Computed values

* Ca6Pt2In (space group Immm): r2SCAN mean atomic volume 29 Å3/atom
* strontium dioxide (space group C2/c), at 300 K: r2SCAN a-axis lattice thermal conductivity 5.1 W/m·K, b-direction phonon thermal conductivity kph 5.4 W/m·K, lattice thermal conductivity along [001] 5.6 W/m·K
* FeTi(PO4)2 (space group P1): r2SCAN+U C24 -10.5 GPa, C25 -2.1 GPa, C26 -23.9 GPa, C34 -14.3 GPa, C35 -17.1 GPa, C36 -5.6 GPa
* Cs5Co9CuAs10 (space group I-4): r2SCAN density 5.98 g/cm^3, energy above the lowest-energy combination of other phases 16 meV atom⁻¹, cohesive energy 3.50 eV/atom, density of states at the Fermi energy 0.41 per eV per atom
* CeBiOS2 (space group P4/nmm): r2SCAN+rVV10 Fermi-level DOS projected onto Ce 5d orbitals (per eV per Ce atom) 0.046, Fermi-level DOS projected onto Ce 4f orbitals (per eV per Ce atom) 3.01, Fermi-level DOS projected onto Bi 6s orbitals (per eV per Bi atom) 0.006, Fermi-level DOS projected onto Bi 6p orbitals (per eV per Bi atom) 0.41, Fermi-level DOS projected onto O 2p orbitals (per eV per O atom) 0.037, Fermi-level DOS projected onto S 3p orbitals (per eV per S atom) 0.032
* SrInPuCl6 (space group P-31c): r2SCAN+U modulus of the indium nuclear quadrupole coupling e²Qq/h 12.4 MHz, position of the highest-frequency peak in the indium NQR spectrum 2.02 MHz, principal EFG component Vzz at the Cl site -3.78 ×10²¹ V/m², Cl quadrupolar asymmetry parameter ηQ 0.85, modulus of the chlorine nuclear quadrupole coupling e²Qq/h 7.47 MHz, position of the highest-frequency peak in the chlorine NQR spectrum 4.16 MHz
* Na2CaHfTe4 (space group P2/m), at 6 GPa: revM11 calculated band gap 4.9 eV
* TiAu (space group P4/mmm): r2SCAN TN 207 K, MFA critical temperature Tc 346 K, magnon band width 409 meV; vs lab value: TiAu (Pmma): Néel temperature 36 K (give or take 2, by neutron diffraction, on a polycrystal)
* PbTi2O6 (space group C2/m), Cl atom occupying an O lattice site (Cl_O), site 4i at 0.35 0 0.89: HSE06 (+/0) charge transition level above the VBM 2.22 eV, (+/0) charge transition level below the CBM 0.00 eV
* BaSmCuO2(BO3) (space group P4bm): r2SCAN energy offset ΔE to the next same-spin valence band 0.96 eV
* LaAuGe (space group P63mc): r2SCAN compression modulus 86 GPa
* YScW2N6 (space group C2/c): r2SCAN effective LO phonon energy ħω_LO 72 meV
* Bi(0001)/Nb2O5(100) (B-type pentoxide structure) interface: r2SCAN+rVV10 (remark: this method failed a lab check: a work of adhesion's change between two substrates) W_sep 0.34 J/m², work of adhesion (lesser of the work of separation and twice the metal surface energy) 0.34 J/m², wetting angle θ 84 deg
* CuGaTeSe (space group Cc): r2SCAN+rVV10 (remark: without LO-TO splitting) highest phonon wavenumber at q = 0 (without LO–TO splitting) 238 1/cm
* zinc tin diarsenide (space group R3m): r2SCAN+rVV10 compression modulus 62 GPa
* cubic vacancy-ordered double perovskite rubidium hexaiodotellurate(IV), electrons: r2SCAN with spin–orbit coupling (S²σ/τ)_max at T = 300 K 8.4 ×10¹⁰ W/(m K² s), (S²σ/τ)_max at T = 600 K 22 ×10¹⁰ W/(m K² s), (S²σ/τ)_max at T = 900 K 34 ×10¹⁰ W/(m K² s)